Task: estimate the r2SCAN result for Gd2Au2In intermetallic in P4/mbm.
Answer: volume 24.0 Å³ per atom

Task: estimate the r2SCAN result for Cu3Co4MnO12 in Im-3.
Answer: volume 8.7 Å³ per atom

Q: What does PBE give for bcc tantalum (+3% biaxial strain in the (001) plane)?
A: The volume is 18.7 Å³ per atom.
In experiments on unstrained Ta (Im-3m), the volume is 18.06 Å³/atom (diffraction).

Task: estimate the PBEsol result for SnCN2 in R-3m.
Answer: volume 15.9 Å³ per atom

Q: What does LDA give for marcasite-type FeSe2 in Pnnm (+1% uniaxial strain along [001])?
A: The volume is 15.6 Å³ per atom.
When unstrained FeSe2 (Pnnm) is measured, the volume is 16.48 Å³/atom (50 K, diffraction).

Q: What does PBEsol give for delafossite LaCuO2 in R-3m?
A: The volume is 17.7 Å³ per atom.
Measurements on it find a volume of 18.10 Å³/atom (diffraction).

Task: estimate the r2SCAN result for SrTlIn3 in I4mm.
Answer: volume 30.0 Å³ per atom

Task: estimate the PBE result for GdAsTe in P-62m.
Answer: volume 26.1 Å³ per atom
As measured, GdAsTe (Pnma) has a volume of 25.32 Å³/atom (153 K, diffraction).

Task: estimate the r2SCAN+U result for the lithium nickel cobalt oxide Li3NiCoO5 in P-1.
Answer: volume 7.9 Å³ per atom

Q: What does r2SCAN give for lithium azide in R-3m?
A: The volume is 10.9 Å³ per atom.

Q: What does PBE give for chalcopyrite LiInS2 in I-42d?
A: The volume is 23.4 Å³ per atom.
In the lab, LiInS2 (Pna21) shows a volume of 22.43 Å³/atom (diffraction).

Task: estimate the r2SCAN result for the silver oxide Ag3O in P6322.
Answer: volume 15.9 Å³ per atom
Measurements on Ag3O (P-31m) find a volume of 15.16 Å³/atom (diffraction).

Task: estimate the r2SCAN result for Zn26YbOS26 in P1.
Answer: volume 19.5 Å³ per atom

Q: What does LDA give for the zirconium palladium silicide ZrPd2Si2 in I4/mmm?
A: The volume is 15.2 Å³ per atom.

Q: What does PET-OMAD-S (machine-learned potential) give for fluorite-type platinum dialuminide?
A: The volume is 17.1 Å³ per atom.
Experiment gives it a volume of 17.20 Å³/atom (diffraction).

Q: What does r2SCAN+rVV10 give for AlAgGeSe4 in I-4?
A: The volume is 25.4 Å³ per atom.